When KClO3 (P21/m) is measured, the volume is 17.05 Å³/atom (diffraction). With HSE06+D3, we obtain for monoclinic potassium chlorate a cell volume per atom of 16.8 Å3/atom.
Calculations on Al2SeS2 (C2/m) with HSE06 yield a calculated minimum vertical gap between the valence and conduction bands of 3.09 eV and a calculated electronic band gap Eg with SOC included of 2.86 eV.
Calculations on Fm-3m CoO(100) on I-42m Cu2CdGeTe4(001) with r2SCAN+rVV10 yield a W_sep of 0.77 J m-2, a shortest nearest-neighbour distance across the interface of 2.00 Å and an interface dipole of -0.52 eV.
Calculations on As2P (P1) with r2SCAN yield a minimum arsenic–phosphorus bond distance d_min of 2.35 Å.